Simulation summary

compound; space group; system; functional; remark; result; observed
monoclinic Mo₂O₈Zr; C2/c; -1% uniaxial strain along [100]; PET-MAD-S 1.6 (machine-learned potential); -; volume per atom 13.0 Å³/atom; unstrained Mo2O8Zr (C2/c): volume 13.00 Å³/atom (diffraction)
monoclinic O₆PtY₂Zn; P2₁/c; -; DFT (r2SCAN); -; "DOS effective mass md* of the conduction band 3.2 m0; effective density of states in the conduction band at 300 K 1.4e+20 cm⁻³; spacing of the two lowest CBs 0.00 eV; hole effective mass mh* 1.9 m0; DOS effective mass m*_DOS (holes) 2.4 m0; 300 K effective density of valence-band states NV 9.5e+19 cm⁻³"; -
I-4 ZnIn2Se4(100) on F-43m InP(100); -; -; r2SCAN+rVV10; -; "shortest film–substrate distance 2.29 angstrom; interfacial dipole 0.987 eV"; -
orthorhombic CoMn₃; Immm; -; DFT (r2SCAN); -; "ħω_p 3.11 eV; r.m.s. Fermi speed 3.05 ×10⁵ m/s; bulk resistivity × electron mean free path 17.9 ×10⁻¹⁶ Ω m²; plasma frequency along the direction where it is lowest 2.69 eV; max. plasma freq. 3.56 eV; ρ0λ along the best axis 15.9 ×10⁻¹⁶ Ω m²"; -
La2Y2GePTe2; P2/m; -; DFT-PBEsol; -; "near-Fermi-level density of states (DOS, window half-width ≈ 0.4 eV) 0.308 states/eV per atom; highest Γ-point phonon frequency of the simulation cell 264.6 1/cm; alloy formation enthalpy from the P2/m parent compounds La₄GePTe₂ and Y₄GePTe₂ 24.86 meV per atom"; -
cubic In₂Ir₄Sb₃Ta₃; P4̄3m; -; r2SCAN+rVV10; -; bulk modulus K 185 GPa; -
rhombohedral BrC₈K₂; R3̄m; -; DFT (r2SCAN); -; "shear modulus 49 GPa; E-modulus 119 GPa"; -
C13H6Br2ClN2O3Re; P-1; -; r2SCAN+rVV10; -; minimum rhenium–chlorine bond distance d_min 2.50 angstrom; -
HfTaS2Se2; P3m1; P substituting for S (next to 3 Hf), 1 in 8; PET-OMat-S (machine-learned potential); doubtful: it includes the strain energy of another functional's geometry; substitutional energy 2.12 eV; -
trigonal Br₆DyGeRb; P312; -; r2SCAN+rVV10 shifted to the HSE06 gap; -; "ordinary refractive index at 589 nm 2.00; index of refraction for c-polarized light (589 nm) 1.95"; -
AlYO3; P21/m; -; MACE-MPA-0 (machine-learned potential); -; wavenumber of the lowest-lying optical phonon at the Brillouin zone centre (negative if imaginary) -275.5 1/cm; -
trigonal SSeW; P3m1; -; HSE06+D3(BJ); -; theoretical band gap 1.23 eV; SSeW (R3m): optical gap 1.84 eV (film, 1 layer, photoluminescence band centre)
monoclinic FO₃SeY; P2₁/m; F-on-O antisite (F_O), site 2e at 0.08 0.25 0.48; r2SCAN with HSE06 band edges; -; "donor level (1+/0) above Ev 2.24 eV; donor level (1+/0) below Ec 3.26 eV; acceptor level (0/1-) above Ev 3.25 eV; acceptor level (0/1-) below Ec 2.25 eV"; -
interface between Ag₃In and SiGe (110); -; -; r2SCAN with HSE06 band edges; this method failed its lab check; "electron injection barrier 0.85 eV; hole injection barrier 0.18 eV"; -
tetragonal Au₂MgO₄; I4₁/a; -; hybrid DFT (HSE06); -; theoretical minimum direct band gap 2.95 eV; -
tetragonal Ag₄HfZr; P4/mmm; -; DFT (r2SCAN); -; "imaginary part of the dielectric constant due to interband transitions at 3 eV 9.4; imaginary part of the dielectric constant due to interband transitions at 5 eV 9.2"; -
triclinic C₁₆S₂Te; P1; -; r2SCAN+rVV10; -; "volumetric mass density 2.62 g/cm^3; ΔE vs. competing phases 27 meV per atom; cohesive energy 6.92 eV atom⁻¹"; -
tetragonal BaPPd₂Sn; P4/nmm; -; DFT (r2SCAN); -; "electric field gradient Vzz at P 0.68 ×10²¹ V/m²; electric field gradient asymmetry η at the phosphorus nucleus 0.00"; -
CoPt2Cu2; P-3m1; -1.2% uniaxial strain along [0001]; PET-OMat-S (machine-learned potential); -; "strain energy 1.574 meV per atom; stress along the uniaxial loading direction (positive for tension) -3.120 GPa"; -
rhombohedral In₄LaS₈Sn; R3m; -; r2SCAN+rVV10; -; "N_5d(EF) of La in states/(eV·La atom) 0.063; N_4f(EF) of La in states/(eV·La atom) 0.010; N_5s(EF) of In in states/(eV·In atom) 0.20; N_5p(EF) of In in states/(eV·In atom) 0.086; N_5s(EF) of Sn in states/(eV·Sn atom) 0.008; N_5p(EF) of Sn in states/(eV·Sn atom) 0.077"; -
Rb2MnPu2Se6; C2/m; -; r2SCAN+rVV10; -; "electric field gradient Vzz at Rb -5.36 ×10²¹ V/m²; electric field gradient asymmetry η at the rubidium nucleus 0.05; magnitude of e²qQ/h at the Rb site 17.3 MHz; max. NQR freq. (Rb) 8.65 MHz; electric field gradient Vzz at Mn 0.50 ×10²¹ V/m²; electric field gradient asymmetry η at the manganese nucleus 0.90"; -
monoclinic GaInO₄Zn; P2/m; Zn-on-Ga antisite complexed with a Ga monovacancy (Zn_Ga–V_Ga), an ordered alloy; PBE0; "Zn_Ga–v_Ga(+1) can rearrange into a lower defect; the host may rearrange around Zn_Ga–v_Ga(+1); the host may rearrange around v_Ga(0); v_Ga can rearrange into a lower defect"; pairing energy (Zn_Ga¹⁺ + V_Ga⁰ → (Zn_Ga–V_Ga)¹⁺, positive means attraction) 1.53 eV; -
Li2CN2; I4/mmm; Li vacancy; r2SCAN with HSE06 band edges; further charges may be stable; "number of unpaired electrons per defect of charge 0 1; number of unpaired electrons per defect of charge -1 0.00"; -
Ti5Ir4In; P4/mmm; -; DFT (r2SCAN); -; DOS(EF) 0.58 per eV per atom; -